Simulation summary

Q: What does r2SCAN give for Ti4MnIn3 (P4/mmm, tetragonal)?
A: The energy above hull (E_hull) is 49 meV/atom, the crystal binding energy relative to isolated atoms is 3.86 eV/atom, the N(EF) is 0.60 per eV per atom, the band-structure Sommerfeld coefficient γ_band is 11.36 mJ/(mol K²) and the theoretical density is 6.97 g/cm3.

Task: estimate the r2SCAN result for HgZnS2 (Cm, monoclinic).
Answer: constant-volume heat capacity at 50 K 34.4 J/(mol K), constant-volume heat capacity at 100 K 59.2 J/(mol K), constant-volume heat capacity at 200 K 84.4 J/(mol K), constant-volume heat capacity at 298 K 92.0 J/(mol K), constant-volume heat capacity at 600 K 97.6 J/(mol K) and constant-volume heat capacity at 1000 K 99.2 J/(mol K)

Task: estimate the r²SCAN+rVV10 result for Cs4Sc3PaSe8 (R-3m, rhombohedral).
Answer: energy above hull (E_hull) 13 meV/atom, crystal binding energy relative to isolated atoms 4.54 eV/atom, N(EF) 0.49 per eV per atom, band-structure Sommerfeld coefficient γ_band 18.6 mJ/(mol K²), theoretical density 5.34 g/cm3 and spin-orbit-corrected formation energy per atom -1.777 eV/atom

Task: estimate the r2SCAN result for Pd9Ga2Sn (P4/mmm, tetragonal).
Answer: energy above hull (E_hull) 47 meV/atom, crystal binding energy relative to isolated atoms 4.28 eV/atom, N(EF) 0.77 per eV per atom, band-structure Sommerfeld coefficient γ_band 21.8 mJ/(mol K²), theoretical density 11.13 g/cm3 and spin-orbit-corrected formation energy per atom -0.455 eV/atom

Q: What does r²SCAN+rVV10 give for LaEuSe2 (R-3m)?
A: The energy above hull (E_hull) is 10 meV/atom, the crystal binding energy relative to isolated atoms is 5.31 eV/atom, the N(EF) is 0.43 per eV per atom, the band-structure Sommerfeld coefficient γ_band is 4.04 mJ/(mol K²) and the theoretical density is 6.68 g/cm3.

Q: What does r2SCAN give for V5Mo5Si6 (Amm2, orthorhombic)?
A: The energy above hull (E_hull) is 0.0 meV/atom, the crystal binding energy relative to isolated atoms is 5.50 eV/atom, the N(EF) is 0.71 per eV per atom, the band-structure Sommerfeld coefficient γ_band is 26.7 mJ/(mol K²) and the theoretical density is 6.94 g/cm3.

Task: estimate the r²SCAN, harmonic result for ScHf3N4 (Cmmm, orthorhombic) (element: Sc).
Answer: high-to-low edge ratio of the lowest-lying vibrational band gap at the r2SCAN level (1 if no gap opens) 1.15, DFT-r2SCAN zero point energy 62.5 meV/atom, r2SCAN phonon entropy Sph(298 K) 163.2 J/(mol K), average vibrational frequency of Sc (r2SCAN) 268 cm⁻¹, Sc-sublattice mean force constant at the r2SCAN level 199 N/m and single-axis r.m.s. atomic displacement √⟨u²⟩ of Sc at T = 0 K (r2SCAN meta-GGA) 0.0386 Å

Task: estimate the r2SCAN result for ZrTiCo (P4/nmm, tetragonal).
Answer: energy above hull (E_hull) 72 meV/atom, crystal binding energy relative to isolated atoms 5.23 eV/atom, N(EF) 0.85 per eV per atom, band-structure Sommerfeld coefficient γ_band 6.03 mJ/(mol K²) and theoretical density 6.52 g/cm3

Task: estimate the r2SCAN result for CeHf3N4 (R-3m, rhombohedral).
Answer: energy above hull (E_hull) 2 meV/atom, crystal binding energy relative to isolated atoms 7.17 eV/atom, N(EF) 0.39 per eV per atom, band-structure Sommerfeld coefficient γ_band 7.28 mJ/(mol K²), theoretical density 12.12 g/cm3 and spin-orbit-corrected formation energy per atom -1.890 eV/atom

Q: What does r²SCAN+rVV10 give for CoMnTe2 (P-4m2, tetragonal)?
A: The energy above hull (E_hull) is 117 meV/atom, the crystal binding energy relative to isolated atoms is 3.60 eV/atom, the N(EF) is 0.34 per eV per atom, the band-structure Sommerfeld coefficient γ_band is 3.24 mJ/(mol K²), the theoretical density is 6.04 g/cm3 and the spin-orbit-corrected formation energy per atom is -0.233 eV/atom.

Q: What does PBEsol+DMFT give for a slab model of the (110) surface of Co2AlSi (thickness t ≈ 8 Å (ordered-cell indices))?
A: The electronic heat capacity coefficient is 14.084 mJ/(mol K²).

Q: What does PBEsol+DMFT give for MnGe (P213) (-1% biaxial strain in the (111) plane)?
A: The electronic heat capacity coefficient is 19.032 mJ/(mol K²).
As measured, unstrained MnGe (P213) has a Sommerfeld coefficient of 16 mJ/(mol K²).

Q: What does r2SCAN give for Cu3VSe4 (P-43m, cubic)?
A: The constant-volume heat capacity at 50 K is 58.4 J/(mol K), the constant-volume heat capacity at 100 K is 122.4 J/(mol K), the constant-volume heat capacity at 200 K is 172.0 J/(mol K), the constant-volume heat capacity at 298 K is 185.6 J/(mol K), the constant-volume heat capacity at 600 K is 196.0 J/(mol K) and the constant-volume heat capacity at 1000 K is 198.4 J/(mol K).

Task: estimate the r²SCAN+U result for Mg2ZnMnO4 (I-42m).
Answer: vibrational entropy at 50 K 8.0 J/(mol K), vibrational entropy at 100 K 33.6 J/(mol K), vibrational entropy at 200 K 92.8 J/(mol K), vibrational entropy at 298 K 147.2 J/(mol K), vibrational entropy at 600 K 268.0 J/(mol K) and vibrational entropy at 1000 K 364.8 J/(mol K)

Task: estimate the r2SCAN result for Be3P2 (P42/nmc, tetragonal).
Answer: constant-volume heat capacity at 50 K 6.5 J/(mol K), constant-volume heat capacity at 100 K 29.0 J/(mol K), constant-volume heat capacity at 200 K 71.0 J/(mol K), constant-volume heat capacity at 298 K 94.0 J/(mol K), constant-volume heat capacity at 600 K 115.5 J/(mol K) and constant-volume heat capacity at 1000 K 121.5 J/(mol K)

Task: estimate the r2SCAN result for Fe3Co (Cmme).
Answer: energy above hull (E_hull) 88 meV/atom, crystal binding energy relative to isolated atoms 4.72 eV/atom, N(EF) 0.60 per eV per atom, band-structure Sommerfeld coefficient γ_band 5.68 mJ/(mol K²) and theoretical density 8.14 g/cm3